First-principles data

## GaP (Cmc2₁)
PET-OMAD-S (machine-learned potential) results
average linear CTE at 300 K: 5.521 ppm/°C
heat-capacity-weighted average of the mode Grüneisen parameters at 300 K: 0.712
isobaric heat capacity at 300 K: 44.10 J/(mol K)
standard entropy at 298.15 K: 54.82 J/(mol K)
experimental value: GaP (F-43m): Grüneisen parameter 0.76 (high-temperature value, thermal expansion), heat capacity 44.11 J/(mol K) (298.15 K), standard entropy 50.5 J/(mol K) (298.15 K, adiabatic calorimetry); GaP (cubic, F-43m): linear thermal expansion coefficient 4.65 10⁻⁶/K

## YTiN₂ (C2/m)
PBEsol+DMFT results
γ: 3.208 mJ/(mol K²)

## ScMgIrPd (P4mm)
DFT (r2SCAN) results
energy above the convex hull: 74 meV/atom
cohesive energy: 5.09 eV/atom
DOS at the Fermi level: 0.21 per eV per atom
bare linear specific-heat coefficient γb: 2.00 mJ/(mol K²)
volumetric mass density: 9.45 g cm⁻³
E_form (SOC): -0.832 eV/atom

## Pd₃In₇(s)
DFT (r2SCAN) results
excess volume relative to the pure elements: -6.39 %
ΔfH: -447.7 kJ/mol
reaction energy for formation from competing phases: -41.6 kJ/mol

## WMoPt₃ (C2/m)
DFT (r2SCAN) results
energy above the convex hull: 93 meV/atom
cohesive energy: 6.38 eV/atom
DOS at the Fermi level: 0.65 per eV per atom
bare linear specific-heat coefficient γb: 7.70 mJ/(mol K²)
volumetric mass density: 18.79 g cm⁻³
E_form (SOC): -0.240 eV/atom

## Fe₆AlGe (P4/mmm)
DFT (r2SCAN) results
heat capacity Cv at 50 K: 27.2 J/(mol K)
heat capacity Cv at 100 K: 96.8 J/(mol K)
heat capacity Cv at 200 K: 160.8 J/(mol K)
heat capacity Cv at 298 K: 180.8 J/(mol K)
heat capacity Cv at 600 K: 194.4 J/(mol K)
heat capacity Cv at 1000 K: 197.6 J/(mol K)

## La₄InTe₂Se (P2/m)
r²SCAN+rVV10 results
energy above the convex hull: 41 meV/atom
cohesive energy: 5.03 eV/atom
DOS at the Fermi level: 0.55 per eV per atom
bare linear specific-heat coefficient γb: 10.40 mJ/(mol K²)
volumetric mass density: 6.35 g cm⁻³
E_form (SOC): -1.620 eV/atom

## AgBiZnO₄ (Imma)
DFT (r2SCAN) results
heat capacity Cv at 50 K: 39.2 J/(mol K)
heat capacity Cv at 100 K: 75.6 J/(mol K)
heat capacity Cv at 200 K: 124.6 J/(mol K)
heat capacity Cv at 298 K: 147.0 J/(mol K)
heat capacity Cv at 600 K: 166.6 J/(mol K)
heat capacity Cv at 1000 K: 171.5 J/(mol K)

## CdGeN₂ (I-42d)
DFT (r2SCAN) results
heat capacity Cv at 50 K: 14.8 J/(mol K)
heat capacity Cv at 100 K: 33.2 J/(mol K)
heat capacity Cv at 200 K: 58.0 J/(mol K)
heat capacity Cv at 298 K: 73.2 J/(mol K)
heat capacity Cv at 600 K: 91.2 J/(mol K)
heat capacity Cv at 1000 K: 96.4 J/(mol K)

## CaCo₅ (P6/mmm), +3.6% shear, axes [11-20] and [1-100]
PBEsol+DMFT results
γ: 117.12 mJ/(mol K²)

## Ti₂Co₂Rh₂ZnAl (P-4m2)
DFT (r2SCAN) results
energy above the convex hull: 33 meV/atom
cohesive energy: 5.04 eV/atom
DOS at the Fermi level: 0.31 per eV per atom
bare linear specific-heat coefficient γb: 5.92 mJ/(mol K²)
volumetric mass density: 8.06 g cm⁻³

## Fe₅Al₄Si (P4/mmm), +3% biaxial strain parallel to (110), zero out-of-plane strain
PBEsol+DMFT results
γ: 53.93 mJ/(mol K²)